DFT results

Q: What does r2SCAN give for rock-salt barium monoselenide?
A: The ion-clamped dielectric constant (r²SCAN) is 4.79.
As measured, BaSe (Fm-3m) has an electronic permittivity of 4.97 (rock-salt).

Task: estimate the r2SCAN result for NaLi₂NbSe₄ (No. 2).
Answer: ion-clamped dielectric constant (r²SCAN) 7.11

Task: estimate the r2SCAN result for Cu₂MoSe₄ (No. 111).
Answer: ion-clamped dielectric constant (r²SCAN) 7.40

Q: What does r2SCAN give for CsSbO2 (Pma2)?
A: The ion-clamped dielectric constant (r²SCAN) is 3.56.

Task: estimate the r2SCAN result for β-strontium imide.
Answer: ion-clamped dielectric constant (r²SCAN) 4.30

Q: What does r2SCAN give for BaTh(BO₃)₂ (No. 148)?
A: The ion-clamped dielectric constant (r²SCAN) is 3.06.

Task: estimate the r2SCAN result for ZrO2 (P21/m).
Answer: ion-clamped dielectric constant (r²SCAN) 4.75
In experiments on ZrO2 (tetragonal, P42/nmc), the electronic permittivity is 4.9 (average over directions).

Q: What does r2SCAN give for GaNbO4 (P2/c)?
A: The ion-clamped dielectric constant (r²SCAN) is 5.03.

Task: estimate the r2SCAN result for Y2Th2O7 (R-3m).
Answer: ion-clamped dielectric constant (r²SCAN) 4.37

Q: What does r2SCAN give for AlRhO₃ (No. 194)?
A: The ion-clamped dielectric constant (r²SCAN) is 5.81.

Q: What does r2SCAN give for α-Al2O3 (R-3c)?
A: The ion-clamped dielectric constant (r²SCAN) is 3.05.
When it is measured, the electronic permittivity is 3.1 (single crystal, 300 K).

Task: estimate the r2SCAN result for SnAs2O7 (C2).
Answer: ion-clamped dielectric constant (r²SCAN) 3.18

Q: What does r2SCAN give for RbKCuP (Pbcm)?
A: The ion-clamped dielectric constant (r²SCAN) is 5.68.

Task: estimate the r2SCAN result for TlAsTe2 (P2/c).
Answer: ion-clamped dielectric constant (r²SCAN) 25.24

Q: What does r2SCAN give for Lu2In4O9 (P-3c1)?
A: The ion-clamped dielectric constant (r²SCAN) is 4.24.

Task: estimate the r2SCAN result for cesium aluminum tungstate (No. 164).
Answer: ion-clamped dielectric constant (r²SCAN) 2.68

Q: What does r2SCAN give for K₂AgBi (No. 63)?
A: The ion-clamped dielectric constant (r²SCAN) is 7.53.

Task: estimate the r2SCAN result for K2RhInH6 (Fm-3m).
Answer: ion-clamped dielectric constant (r²SCAN) 13.02

Task: estimate the r2SCAN result for Y₂Pt₂O₇ (No. 227).
Answer: ion-clamped dielectric constant (r²SCAN) 6.38

Task: estimate the r2SCAN result for tellurite (tellurium(IV) oxide).
Answer: ion-clamped dielectric constant (r²SCAN) 4.55
Measurements on TeO2 (alpha, tetragonal paratellurite, P41212) find an electronic permittivity of 5.38 (single crystal, along c, 300 K, FT-IR reflectance).

Q: What does r2SCAN give for cubic potassium chlorostannate (No. 225)?
A: The ion-clamped dielectric constant (r²SCAN) is 2.83.

Q: What does r2SCAN give for Tl₂SCl₆ (No. 225)?
A: The ion-clamped dielectric constant (r²SCAN) is 4.79.

Q: What does r2SCAN give for Lu₂CuSe₃Cl (No. 156)?
A: The ion-clamped dielectric constant (r²SCAN) is 6.60.

Task: estimate the r2SCAN result for RbZn₄P₃ (No. 123).
Answer: ion-clamped dielectric constant (r²SCAN) 8.57